| Formula | Symmetry | System | Functional | Remark | Result | experiment |
|---|---|---|---|---|---|---|
| B$_4$CeO$_{12}$Y$_3$ | R32, no. 155 | - | r2SCAN+U shifted to the HSE06 gap | - | static index of refraction (electronic only) 1.68; high-frequency dielectric constant 2.82; index of refraction at 589 nm 1.69; long-wavelength refractive-index anisotropy 0.047; birefringence Δn at 589 nm 0.049; constringence 77 | - |
| Sc-Ru-Au compound Sc$_2$RuAu | P4/mmm, no. 123 | - | r2SCAN | - | width of the hyperbolic frequency range 0.00 eV; average interband ε₂ between 800 and 2500 nm 27 | - |
| Ba2GdNpO6 | Fm-3m | - | r2SCAN | - | E$_{hull}$ 0.0 meV per atom; cohesive energy 6.34 eV/atom; crystal density 7.51 g/cc | - |
| Sc-Hf-Cu compound Sc$_3$HfCu$_2$ | P4mm, no. 99 | - | r2SCAN | - | total spin magnetic moment with spin-orbit coupling 1.60 μB per formula unit | - |
| aluminum antimonide | P4$_2$/mnm, no. 136 | - | evGW@r2SCAN | - | theoretical energy gap 1.6 eV | AlSb (phase not stated): band gap = 1.6 eV (indirect, approximate absorption edge, optical absorption) |
| GeSiTi$_2$V$_2$ | I4mm, no. 107 | - | GAM | - | density of states N(E) averaged over approximately E$_F$ ± 0.2 eV 0.532 states/eV per atom | - |
| LaY3Sc4O12 | Pm | electrons | r2SCAN + SOC | - | thermoelectric power (TEP) at 300 K with doping of 1e+18 per cubic centimetre -643 μV K⁻¹; thermoelectric power (TEP) at 300 K with doping of 1e+19 per cubic centimetre -445 μV K⁻¹; thermoelectric power (TEP) at 300 K with doping of 1e+20 per cubic centimetre -253 μV K⁻¹; thermoelectric power (TEP) at 300 K with doping of 1e+21 per cubic centimetre -99 μV K⁻¹ | - |
| a-Si$_{0.38}$Se$_{0.33}$As$_{0.29}$ | - | - | r2SCAN+rVV10 | a learned potential made the glass; this method failed its lab check; its conductivities tend to be low | Allen-Feldman thermal conductivity at 600 K 0.184 W/mK | - |
| MgBeMo3O8 | P3m1 | - | HSE06 | - | theoretical E$_g$ (direct) 3.15 eV; theoretical E$_g$ (with SOC) 3.14 eV; crystal density 5.62 g/cc | - |
| CaMgPBr | R-3m | - | r2SCAN+rVV10 | - | in-plane electron effective mass m*$_{ab}$ 0.34 mₑ; electron effective mass along the c axis 2.2 mₑ | - |
| cubic ZnS(100) on MgSe(100) | - | - | r2SCAN+rVV10 | - | separation work 0.924 J/m2; shortest interatomic distance across the interface 2.64 Å; interface dipole potential 0.688 eV | - |
| α-neodymium metaborate | - | $\mathrm{Zr_{Nd}}$, in the growth that favours it most | r2SCAN with HSE06 band edges | - | energy of formation for net charge +1 with the electron chemical potential at the VBM -2.38 eV; energy of formation for net charge 0 with the electron chemical potential at the VBM 2.33 eV; energy of formation for net charge -1 with the electron chemical potential at the VBM 8.08 eV; energy of formation for net charge -2 with the electron chemical potential at the VBM 13.97 eV; energy of formation for net charge -3 with the electron chemical potential at the VBM 20.93 eV | - |
| VCr2 | I4/mmm | (213) surface | r2SCAN | - | E$_{vac}$ − E$_F$ 4.0 eV | - |
| lead telluride PbTe$_3$ | P4/nmm, no. 129 | (100)-oriented surface, 8.9 Å film | HSE06 | doubtful: it includes the strain energy of another functional's geometry | surface energy per unit area 0.1 J/m2 | - |
| monoclinic Rb2Li2CeSe4 | C2/m | - | r2SCAN+rVV10 | - | a-axis hole mass m$_h$,a 1.2 mₑ; hole effective mass along the b axis 2.6 mₑ | - |
| rhodium silicide Rh$_2$Si | Pnma, no. 62 | - | PBE | - | cell length b 3.956 Å; c lattice constant 7.430 Å | a = 5.41, b = 3.93, c = 7.38 Å (X-ray diffraction, on the paper's own axes) |
| HfNI on ZrS3 | - | - | r2SCAN+rVV10 | - | interlayer adhesion energy 16.05 meV/Å²; interlayer distance 3.592 Å; interface dipole energy -0.024 eV | - |
| Ru-Zn-Al compound Ru$_3$ZnAl$_4$ | P4/mmm, no. 123 | - | r2SCAN | - | ρλ figure of merit along the worst transport axis 24.5 ×10⁻¹⁶ Ω m² | - |
| Ba(OH)$_2$·3H$_2$O | Pnma, no. 62 | p-type transport | HSE06 + SOC | The holes are so heavy that they may hop rather than move in bands, which the calculation assumes | thermoelectric power (TEP) at 900 K with doping of 1e+18 per cubic centimetre 847 μV K⁻¹; thermoelectric power (TEP) at 900 K with doping of 1e+19 per cubic centimetre 648 μV K⁻¹; thermoelectric power (TEP) at 900 K with doping of 1e+20 per cubic centimetre 450 μV K⁻¹; thermoelectric power (TEP) at 900 K with doping of 1e+21 per cubic centimetre 252 μV K⁻¹ | - |
| CdGaGeInN$_4$ | Pc, no. 7 | - | r2SCANh | - | mean atomic volume 13 Å³ per atom | - |
| PbS3 | P21/m | electrons | HSE06 + SOC | - | thermoelectric power (TEP) at 900 K with doping of 1e+18 per cubic centimetre -201 μV K⁻¹; thermoelectric power (TEP) at 900 K with doping of 1e+19 per cubic centimetre -356 μV K⁻¹; thermoelectric power (TEP) at 900 K with doping of 1e+20 per cubic centimetre -188 μV K⁻¹; thermoelectric power (TEP) at 900 K with doping of 1e+21 per cubic centimetre -73 μV K⁻¹ | - |
| potassium ditungstate | P2$_1$/c, no. 14 | - | r2SCAN | - | average partial charge on potassium by Bader partitioning 0.89 e; average partial charge on tungsten by Bader partitioning 3.10 e; average partial charge on oxygen by Bader partitioning -1.14 e | - |
| FePS | Pmn2$_1$, no. 31 | - | r2SCAN | - | ρλ figure of merit along the worst transport axis 150 ×10⁻¹⁶ Ω m² | - |
| sodium niobium sulfide NaNbS$_2$ | P6$_3$/mmc, no. 194 | - | HSE06 + SOC | - | intrinsic σ/τ at 600 K 0.00015 ×10¹⁸ per Ω m s; intrinsic σ/τ at 900 K 0.011 ×10¹⁸ per Ω m s | - |
| Ni-Au-Cu-Sn compound Ni$_2$Au$_4$Cu$_3$Sn$_3$ | P3m1, no. 156 | - | LAK | doubtful: it includes the strain energy of another functional's geometry | enthalpy of formation 0.2 eV/atom | - |
| TiV2Ga2 | P4/mbm | - | r2SCAN | - | ⟨V$_{Bader}$⟩(Ti) 12.6 Å³; ⟨V$_{Bader}$⟩(V) 13.1 Å³; ⟨V$_{Bader}$⟩(Ga) 18.4 Å³ | - |
| calcium copper oxide CaCu$_2$O$_4$ | I4$_1$/a, no. 88 | - | r2SCAN, at 300 K with vibrations | - | equilibrium volume at 300 K (r2SCAN + phonons) 11.06 Å³ per atom | - |
| AlGaLiNaS$_4$ | I$\bar{4}$, no. 82 | - | optB86b-vdW | - | CBM effective mass 0.37 mₑ | - |
| tetragonal DyRh2Ge2(001) slab | I4/mmm | half a layer of Dy termination above Ge | r2SCAN | - | Δz of surface Dy (positive away from the slab center) -0.59 Å | - |
| Mg-Ga compound Mg$_7$Ga$_5$ | C2/m, no. 12 | - | r2SCAN | - | minimum magnesium–gallium bond distance d$_{min}$ 2.73 Å; closest Ga–Ga contact distance 2.88 Å | - |
| Ti-Cr-Ni compound TiCr$_3$Ni$_{12}$ | P4/mmm, no. 123 | - | r2SCAN | - | ⟨V$_{Bader}$⟩(Ti) 8.7 Å³; ⟨V$_{Bader}$⟩(Cr) 9.7 Å³; ⟨V$_{Bader}$⟩(Ni) 11.6 Å³ | - |
| GeSi$_5$TaTi$_2$ | C2, no. 5 | - | OFR2 | - | mean atomic volume 14 Å³ per atom | - |